{"compound": "MgZnSeTe", "space_group": "R3m", "method": "PBEsol+D3", "cell volume per atom [Å³/atom]": 27}
{"compound": "NbMoSe3Te", "space_group": "P3m1", "system": "-3% biaxial strain in the (0001) plane, other dimensions held", "method": "rVV10", "lowest ω_opt(Γ) (< 0 if imaginary) [1/cm]": 25.56}
{"compound": "CaLa3Ir", "space_group": "C2", "method": "r2SCAN", "Bader partial charge averaged over Ca sites [e]": 1.14, "Bader partial charge averaged over La sites [e]": 0.45, "Bader partial charge averaged over Ir sites [e]": -2.50}
{"compound": "LaSH", "space_group": "P-6m2", "system": "under an applied pressure of 9 GPa", "method": "TASK", "effective mass of electrons [m0]": 0.41}
{"compound": "WMo2", "space_group": "P4/mmm", "method": "rMS-RPBEl", "mean density of states in a window of roughly ±0.2 eV centred on E_F [states/eV per atom]": 0.513}
{"compound": "K3Na2SnP3", "space_group": "Cmce", "system": "sodium-on-tin antisite defect", "method": "DD-RSH-CAM", "trap level E_t − E_v (1-/2-) [eV]": 1.51, "trap depth E_c − E_t (1-/2-) [eV]": 0.75, "trap level E_t − E_v (2-/3-) [eV]": 1.87, "trap depth E_c − E_t (2-/3-) [eV]": 0.39}
{"compound": "MgMnAu14", "space_group": "P4/mmm", "system": "neutral H interstitial, 32-atom cell, from the pure elements", "method": "PBEsol", "E_form [eV]": 0.8}
{"compound": "silicon ditelluride (SiTe2)", "space_group": "Pa-3", "method": "HISS", "computed E_gap [eV]": 0.0}
{"compound": "Hf6IrGa2", "space_group": "P-62m", "method": "r2SCAN", "real dielectric function ε_1(633 nm)": 2.9, "imaginary permittivity ε″ at 633 nm": 17}
{"compound": "calcium hafnium sulfide (CaHfS3)", "space_group": "Pnma", "system": "sulfur self-interstitial, optimal growth conditions for forming the defect", "method": "r²SCAN with HSE06 band edges", "remark": "further charges may be stable", "defect formation energy at the valence band maximum (q = -2) [eV]": 5.56}
{"compound": "InGa3As4", "space_group": "P-43m", "system": "interstitial As, in the growth that favours it most", "method": "r²SCAN+rVV10 with HSE06 band edges", "defect formation energy at the valence band maximum (q = +3) [eV]": 3.18, "defect formation energy at the valence band maximum (q = +2) [eV]": 3.14, "defect formation energy at the valence band maximum (q = +1) [eV]": 2.18, "defect formation energy at the valence band maximum (q = 0) [eV]": 3.18, "defect formation energy at the valence band maximum (q = -1) [eV]": 4.20}
{"compound": "Pd3Zn", "space_group": "Pmmn", "method": "r2SCAN", "color coordinate L*": 82, "a* coordinate in CIELAB color space": 0.00, "color parameter b*": 5, "C*_ab": 5}
{"compound": "wurtzite zinc sulphide", "method": "HSE06", "cell volume per atom [Å³/atom]": 20, "measured": "volume 19.81 Å³/atom (diffraction)"}
{"compound": "Y2HfPt9", "space_group": "P4/mmm", "method": "r2SCAN", "reflectance at a wavelength of 450 nm [%]": 63, "reflectance at a wavelength of 550 nm [%]": 60, "reflectance at a wavelength of 633 nm [%]": 55, "reflectance at a wavelength of 650 nm [%]": 54}
{"compound": "Sc2InN3", "space_group": "Pmmn", "method": "HSE12", "computed minimum direct band gap [eV]": 2.500}
{"compound": "Y3PdPtAgIn3", "space_group": "P-6", "method": "r2SCAN", "σ_abs/V for a small spherical nanoparticle in water at λ = 400–700 nm [μm²/μm³]": 16, "σ_abs/V for a small spherical nanoparticle in water at λ = 700–1350 nm [μm²/μm³]": 4.4}